Reported measurements

Task: give the experimental result for TiNiSb (F-43m, 12 atoms per cell, diffraction).
Answer: unit cell volume 202 Å³

Q: What unit cell volume has been measured for PrO2 (C1 (fluorite or antifluorite type), Fm-3m, Z = 4)?
A: 156 Å³.

Q: What unit cell volume has been measured for BaAlGeH (P3m1, 4 atoms per cell, 300 K, diffraction)?
A: 85 Å³.

Task: give the experimental result for Mg3Pr (Fm-3m, Z = 4).
Answer: unit cell volume 408 Å³

Q: What unit cell volume has been measured for Fe17Y2 ((R) rhombohedral, R-3m, hexagonal axes, 57 atoms per cell)?
A: 775 Å³.

Q: What unit cell volume has been measured for NbPS (Immm, 12 atoms per cell, diffraction)?
A: 193 Å³.

Q: What unit cell volume has been measured for YbFe2O4 (R-3m, hexagonal axes, Z = 3, diffraction)?
A: 259 Å³.

Task: give the experimental result for As2O3 (P21/c, 20 atoms per cell, diffraction).
Answer: unit cell volume 306 Å³